[r2SCAN meta-GGA] orthorhombic Al₄CuPtSc₂ in Amm2: states at the Fermi level per eV per atom of its element (Sc 3d) = 0.58, states at the Fermi level per eV per atom of its element (Pt 5d) = 0.098, states at the Fermi level per eV per atom of its element (Cu 3d) = 0.062, states at the Fermi level per eV per atom of its element (Al 3p) = 0.17
[r2SCAN meta-GGA] HgAl2Se4 in Fd-3m: highest polar longitudinal frequency = 367 cm-1
[HSE06 hybrid DFT] K6B2AsP3 in P1: computed smallest direct gap = 2.547 eV
[r2SCAN meta-GGA] triclinic Ga₂InAg₆ in P1̄: permittivity at 633 nm (ε1) = -17, permittivity at 633 nm (ε2) = 19
[r2SCAN meta-GGA] monoclinic InCo₂Y₄Ge₄ in C2/m: shear modulus = 63.7 GPa, Young's modulus = 155 GPa, Poisson ratio = 0.22, density = 6.67 g/cm³, hydrostatic bulk modulus = 92.2 GPa, universal anisotropy index = 0.34
[r2SCAN meta-GGA] tetragonal CoFeCaAs₂ in I4̄m2: field gradient Vzz (Co) = -4.40 ×10²¹ V/m², field gradient's asymmetry (Co) = 0.68, quadrupole coupling size (Co) = 44.7 MHz, highest NQR line (Co) = 9.11 MHz, field gradient Vzz (As) = 6.42 ×10²¹ V/m², field gradient's asymmetry (As) = 0.59
[r2SCAN meta-GGA] tetragonal ordered SrZn₂Ge₁.₅Si₀.₅ in P4̄m2: volume = 19.9 Å³ per atom
[HSE06 hybrid DFT] LaMn4Se8 in R-3m: computed gap of one spin = 2.06 eV
[r²SCAN+U] Li2CoP2O7 in C2/c: largest spin moment within a sphere = 2.58 μB, mean spin splitting in the top 1 eV of filled states = 0.019 eV, mean spin splitting in the bottom 1 eV of empty states = 0.001 eV, best other order less best altermagnet = 0.0 meV per magnetic atom
[r2SCAN meta-GGA] cubic Be₂CsF₅ in P4₁32: volume = 15.4 Å³ per atom [experiment: volume 15.62 Å³/atom (diffraction)]
[HSE06 hybrid DFT] trigonal TiPaAlO₆ in P3̄1c: computed least direct gap = 4.55 eV, computed band gap with spin-orbit coupling = 4.44 eV, computed least direct gap with spin-orbit coupling = 4.50 eV
[r2SCAN meta-GGA] TiTaC2 in P63/mmc: density = 9.88 g/cm³, energy above competing phases = 103 meV/atom, cohesive energy = 7.77 eV/atom, states at Fermi level = 0.45 per eV per atom
[r2SCAN meta-GGA] LaIrGaN in P4/nmm: energy of formation = -0.97 eV per atom
[HSE06 hybrid DFT] a-O-In-Ga-Zn (14.3 at.% In, 14.3 at.% Ga and 14.3 at.% Zn, balance O), Ga-site Al (Al_Ga) (remark: this method missed its lab check; a learned potential made the glass): standard deviation over sites of the vertical level above valence band (charge +1 to 0) = 0.29 eV
[r²SCAN+rVV10] orthorhombic RuK₂ONBr₅ in Pnma: mean electron mass = 2.00 electron masses
[HSE06 hybrid DFT] alpha-SnO, Sn-site Ga neighboring an O monovacancy (Ga_Sn–V_O): net spin moment (charge +1) = 0 μB, net spin moment (charge -1) = 0 μB
[r2SCAN meta-GGA] Cu2CdSi0.25Ge0.75S4 in Pmn21, random alloy: volume = 19.6 Å³ per atom
[HSE06 hybrid DFT] monoclinic TlRb₂CsBr₄ in P2/m: computed band gap = 4.69 eV
[r2SCAN meta-GGA] orthorhombic RhSrC₂ in Amm2: permittivity at 633 nm (ε1) = 11, permittivity at 633 nm (ε2) = 13
[r²SCAN+rVV10] cubic Bi₂Sr₆NS in Fm3̄m: field gradient Vzz (Sr) = -15.1 ×10²¹ V/m², field gradient's asymmetry (Sr) = 0.00, quadrupole coupling size (Sr) = 111 MHz, highest NQR line (Sr) = 18.6 MHz, field gradient Vzz (N) = 0.00 ×10²¹ V/m², field gradient Vzz (S) = 0.00 ×10²¹ V/m²
[r2SCAN meta-GGA] Mg3S2Te in P63mc: computed band gap = 2.07 eV
[TASK] half-Heusler CoTiAs, under 12 GPa pressure: computed band gap = 1.73 eV
[r²SCAN+rVV10] rhombohedral GdNa₃Br₃Cl₃ in R3: energy above hull = 31 meV/atom, cohesive energy = 3.73 eV/atom, density = 3.42 g/cm³
[r2SCAN meta-GGA] rhombohedral Sn₄RhS₈ in R3̄m: resistivity times mean free path along worst axis = 42.6 ×10⁻¹⁶ Ω m², spin polarisation of current = 42 %